First-principles data

crystal, symmetry, system, measured, theory, remark, result
Zr5Mo, P4/mmm, -, -, r2SCAN meta-GGA, -, imaginary part of the dielectric constant due to interband transitions at 3 eV 18; imaginary part of the dielectric constant due to interband transitions at 5 eV 9.9
Na₄MgTeO₆, No. 5, "Al(Mg) defect, in the growth that favours it most", -, r²SCAN with HSE06 band edges, further charges may be stable, midgap formation energy 0.15 eV
CaMg₂Rh, No. 62, -, -, r2SCAN meta-GGA, -, pressure shift rate of the highest-frequency vibrational mode 7.9 cm-1/GPa; Gruneisen parameter of the highest phonon mode 1.49; γ_min for phonon modes with ω ≥ 50 cm-1 0.2; bulk modulus 56 GPa
Hf₄FeSi, No. 124, -, -, r²SCAN+SOC, -, Fe orbital moment for magnetization along the c axis 0.055 μB
Ge₂SiC, No. 160, -, -, GAM, -, density of states within about 0.4 eV of the Fermi energy 0.079 states/eV per atom
Ga₂S₃, No. 36, -, Ga2S3 (Cc): formation enthalpy -516.3 kJ/mol (298 K), r²SCAN+rVV10, -, formation energy per atom -0.75 eV atom⁻¹
CePt(110) surface, No. 63, 3.6 Å film, -, GGA-PBEsol, -, density of states within about 0.2 eV of the Fermi energy 4.688 states/eV per atom; spin polarization near E_F 79.50 %; maximum atom-resolved spin moment 0.856 μB
CuSc₀.₉Al₀.₁O₂, No. 194, randomly mixed alloy, -, HSE06 hybrid DFT, -, calculated band gap in the presence of spin-orbit coupling 3.63 eV; calculated smallest valence-to-conduction band separation at the same k-point 3.85 eV; calculated band gap bowing parameter 0.73 eV
ordered Sc₃AsSe₁.₅S₀.₅, No. 12, -, -, r2SCAN meta-GGA, -, elastic tensor component C11 195 GPa; elastic tensor component C12 34.0 GPa; elastic tensor component C13 38.8 GPa; elastic tensor component C22 164 GPa; elastic tensor component C23 74.1 GPa; elastic tensor component C33 157 GPa
C22H16O, P-1, -, -, r²SCAN+rVV10, -, distance between the nearest carbon and hydrogen atoms 1.08 Å; distance between the nearest carbon and oxygen atoms 1.23 Å; shortest C–C distance 1.36 Å
LaRhGa₂, No. 11, -, -, r2SCAN meta-GGA, -, density of states at the Fermi energy 0.51 per eV per atom
Sn(IO₃)₄, No. 2, Sb(Sn) defect, -, HSE06 hybrid DFT, -, transition level ε(+1/-1) measured from the VBM 2.94 eV; transition level ε(+1/-1) measured down from the CBM 1.27 eV
Na₃AmTa₄O₁₂, No. 38, -, -, r2SCAN meta-GGA, -, electronic density of states N(E_F) with SO coupling 0.25 per eV per atom
Cu2B2Se3S, C2, -, -, r2SCAN meta-GGA, signs depend on the cell's orientation, d34 -1.1 pC/N; d36 -0.2 pC/N
hexagonal perovskite Ba₃MgSb₂O₉, -, Ni(Mg) defect, -, r²SCAN with HSE06 band edges, -, number of singly occupied orbitals in the +2 charge state 0.00; number of singly occupied orbitals in the 0 charge state 2; number of singly occupied orbitals in the -4 charge state 2
Pa₂Ni₃ZnGe₄, No. 115, -, -, r2SCAN meta-GGA, -, distance between the nearest nickel and germanium atoms 2.29 Å; distance between the nearest zinc and germanium atoms 2.45 Å; distance between the nearest protactinium and germanium atoms 3.11 Å
monolayer SnS2 on Pt3Sn(111), -, -, -, r²SCAN+rVV10, -, W_ad (unrelaxed) 1.201 J/m^2; interfacial separation d_int 2.334 Å; work function Φ of the contact 5.188 eV; sheet-induced vacuum level shift -0.067 eV
LaCoZn, P-62m, -, -, SevenNet-0 (machine-learned potential), -, single-crystal elastic constant C44 19.47 GPa; Poisson's ratio (Hill) 0.411; polycrystalline longitudinal elastic wave velocity v_l 3.494 km/s; transverse acoustic velocity v_T in polycrystalline form 1.356 km/s; Debye temperature from elastic wave velocities 170.0 K
NaGaCr2O8, C2/m, at 300 K, -, r2SCAN meta-GGA, -, median mean free path of heat carriers 8.5 nm; v_median of heat-carrying phonons 2.6 km/s; median τ of heat-carrying phonons 3.0 ps
alpha-quartz SiO2, P3221, As on Si's site next to Mg on Si's site, -, r2SCAN meta-GGA, the host may rearrange around As_Si–Mg_Si(+1), transition level ε(+1/0) measured from the VBM 0.39 eV
LaIrInGa4, P4/mmm, -, -, r2SCAN meta-GGA, -, unscreened plasma energy of the conduction electrons 4.71 eV; lowest of the three principal unscreened plasma energies 3.67 eV; lowest bulk plasmon energy 13.54 eV; −ε′/ε″ (633 nm) 0.19; total solar absorptance of an opaque surface 42 %; T_lum (film thickness 10 nm) 29 %
MgSnSbBi, R3m, -, -, GGA-PBEsol, without LO-TO splitting, highest optical phonon frequency at Γ 266 cm^-1
K₂InP₂S₇, No. 12, -, "volume 25.31 Å³/atom (100 K, diffraction)", r²SCAN+rVV10, -, mean atomic volume 25.3 Å^3/atom
Zn₄P₆ON₁₂, No. 217, V(N) defect, -, r²SCAN with HSE06 band edges, further charges may be stable, transition level ε(+1/-1) measured from the VBM 3.00 eV; transition level ε(+1/-1) measured down from the CBM 1.64 eV